We ran PBEsol+DMFT on the (100) surface of PrCrO4 (space group I41/amd) (10.8 Å film) and found that its highest long-lived on-site d-electron moment in the paramagnetic (PM) phase is 1.748 Bohr magnetons and its largest instantaneous d-shell moment m_inst is 2.205 Bohr magnetons.

When Co3 Ga4 Ge4 Ni1 (space group I-42m) is calculated with LDA (remark: not the ground state; doubtful: it includes the strain energy of another functional's geometry), the ΔE_mix vs. P4/nmm CoGaGe and P4/nmm NiGaGe is 5.200 meV/atom.

We ran PET-MAD-S 1.6 (machine-learned potential) on In6GaAs7 (space group R3m) and found that its bulk modulus B is 56 GPa.

We ran r2SCAN+rVV10 and r2SCAN on magnesium hexafluoroarsenate (space group P-1) and found that its band center of the strongest IR absorption is 621 cm^-1, its maximum IR mode intensity is 485 km/mol, its sum of infrared (IR) band intensities is 3418 km/mol and its max. polar LO freq. is 794 cm^-1.

When Bi8 Te9 (space group R-3m) is calculated with r2SCAN+rVV10, the vibrational free energy at 50 K is 13 meV/atom, the vibrational free energy at 100 K is 3 meV/atom, the vibrational free energy at 200 K is -32 meV/atom, the vibrational free energy at 298 K is -80 meV/atom, the vibrational free energy at 600 K is -269 meV/atom and the vibrational free energy at 1000 K is -581 meV/atom.

When Hf5 S4 Se6 (space group C2/m) is calculated with LDA (remark: doubtful: it includes the strain energy of another functional's geometry), the enthalpy of formation is -1.56 eV/atom.

When Al1 Br1 S1 (space group Pca2_1) is calculated with r2SCAN+rVV10, the m_h* along c is 2.7 mₑ, the hole effective mass along the b axis is 3.1 mₑ and the m_h* (∥ a) is 3.4 mₑ.

When alpha-Zn3P2 (space group P42/nmc) (-1% biaxial strain in the (001) plane) is calculated with GGA-PBEsol, the cell volume per atom is 17.7 Å³ per atom. When unstrained Zn3P2 (P42/nmc) is measured, the volume is 18.59 Å³/atom (diffraction).